| formula | symmetry | case | functional | remark | result | expt. |
|---|---|---|---|---|---|---|
| rhombohedral BaIn2Se2(01-15) surface | R-3m, no. 166 | - | r2SCAN+rVV10 | - | surface IP 3.41 eV | - |
| tetragonal Sr3Sc2O6 | I4/mmm, no. 139 | Sr vacancy, atomic position 4e: 0, 0, 0.18 | r2SCAN with HSE06 band edges | further charges may be stable | number of singly occupied orbitals in the -1 charge state 1; number of singly occupied orbitals in the -2 charge state 0.00 | - |
| orthorhombic In7GaP8 | Fmm2, no. 42 | neutral P-on-In antisite (site 2 of 3), 32-atom host supercell, chemical potentials taken from the elemental phases | SOGGA11 | - | formation energy 2.20 eV | - |
| hexagonal Sc3AgGa5 | P-62m, no. 189 | - | r²SCAN | - | Sc 3d PDOS per atom integrated over occupied states 1.9; Sc 3d-band center vs. E_F (occupied states) -2.06 eV; Ag 4d PDOS per atom integrated over occupied states 9.6; Ag 4d-band center vs. E_F (occupied states) -6.28 eV; Ga 4s PDOS per atom integrated over occupied states 1.1; Ga 4s-band center vs. E_F (occupied states) -7.38 eV | - |
| orthorhombic Cs2LiSrCl5 | Cmc21, no. 36 | - | r2SCAN+rVV10 shifted to the HSE06 gap | - | refractive index n (λ → ∞) 1.61; ε_∞ 2.60; refractive index n (λ = 589 nm) 1.63; optical anisotropy Δn in the long-wavelength limit 0.015; optical birefringence at 589 nm 0.015; Abbe number (ν_d) 50 | - |
| orthorhombic vanadia | Cmcm, no. 63 | - | r2SCAN+rVV10 | - | formation energy from the elements -2.45 eV/atom | V2O5 (Pmmn): formation enthalpy -1550 kJ/mol (298 K, Kubaschewski thermochemical tables) |
| tetragonal VW4Cr5 | P4/mmm, no. 123 | - | r²SCAN | - | interband imaginary permittivity ε″ at 0.5 eV 49; interband imaginary permittivity ε″ at 0.75 eV 31; interband imaginary permittivity ε″ at 1 eV 32; interband imaginary permittivity ε″ at 1.25 eV 35; interband imaginary permittivity ε″ at 1.5 eV 40; interband imaginary permittivity ε″ at 2 eV 34 | - |
| Fd-3m Si(111) covered by R-3m RbLuO2(10-14), lattice match 2 | - | - | r2SCAN+rVV10 with HSE06 band edges | - | VBO (RbLuO2 relative to Si) -4.03 eV; CBO (RbLuO2 relative to Si) 0.0216 eV | - |
| rhombohedral Ba3Rh7P2 | R-3m, no. 166 | - | r²SCAN | - | ε_1 at 633 nm 0.88; optical dielectric constant (imaginary part, 633 nm) 18 | - |
| cubic Na3SbSe4 | I-43m | - | r2SCAN+rVV10 | - | EFG asymmetry parameter η at the Se site 0.00 | - |
| tetragonal SrAuZn2Si | I4mm, no. 107 | - | r²SCAN | - | g(E_F) 0.29 per eV per atom | - |
| I41/a BaMoO4(101) covered by Cmcm Ta3N5(001) | - | - | r2SCAN+rVV10 with HSE06 band edges | - | VBO (Ta3N5 relative to BaMoO4) 3.71 eV; CBO (Ta3N5 relative to BaMoO4) 0.42 eV | - |
| orthorhombic Ho3Ir3Ga8 | Immm, no. 71 | - | r²SCAN | - | interband ε_2 averaged over 800–2500 nm 31 | - |
| triclinic Pd4Ag2Au5 | P-1, no. 2 | - | r²SCAN | - | computed band-gap energy 0.00 eV | - |
| monoclinic BT2 | C2, no. 5 | - | r2SCAN shifted to the HSE06 gap | - | refractive index n (λ → ∞) 2.15; ε_∞ 4.64; refractive index n (λ = 589 nm) 2.22; optical anisotropy Δn in the long-wavelength limit 0.015; optical birefringence at 589 nm 0.010; Abbe number (ν_d) 25 | - |
| orthorhombic Zn4TeSe3 | Pmm2, no. 25 | - | r2SCAN+rVV10 | - | modulus of rigidity 28 GPa; modulus of elasticity in tension 74 GPa | - |
| YRuGaSb3 | P4/nmm | no spin | r2SCAN+rVV10 | - | formation energy from the elements -0.54 eV/atom | - |
| orthorhombic Y2Ni3Ge4 | Cmce, no. 64 | - | r²SCAN | - | formation energy from the elements -0.63 eV/atom | - |
| monoclinic K2U2MoO10 | P21/c, no. 14 | - | r2SCAN shifted to the HSE06 gap + spin-orbit coupling | - | refractive index n (λ → ∞) 1.87; ε_∞ 3.50; refractive index n (λ = 589 nm) 1.92; optical anisotropy Δn in the long-wavelength limit 0.009; optical birefringence at 589 nm 0.031; Abbe number (ν_d) 22 | - |
| HfRh2Zn | Fm-3m | on the lattice of HfAu2Zn | r²SCAN | - | average nearest-neighbor distance 2.831 Å; mean bond length between the Rh site and its 8 nearest neighbours 2.831 Å | - |
| tetragonal PdAu3 | I4/mmm, no. 139 | - | r²SCAN | doubtful | Fermi velocity averaged over the Fermi surface 10.27 10⁵ m/s | - |
| tetragonal BaFeB | P4/nmm, no. 129 | - | r2SCAN+rVV10 | - | product of resistivity and electron mean free path along the least favourable axis 231 ×10⁻¹⁶ Ω m² | - |
| monoclinic magnesium pyrovanadate | C2/m, no. 12 | - | r²SCAN | - | elastic constant C46 2.1 GPa | - |
| hexagonal PdAg(20-21) surface | P63/mmc, no. 194 | - | r²SCAN | - | surface energy per unit area 1.30 J/m² | - |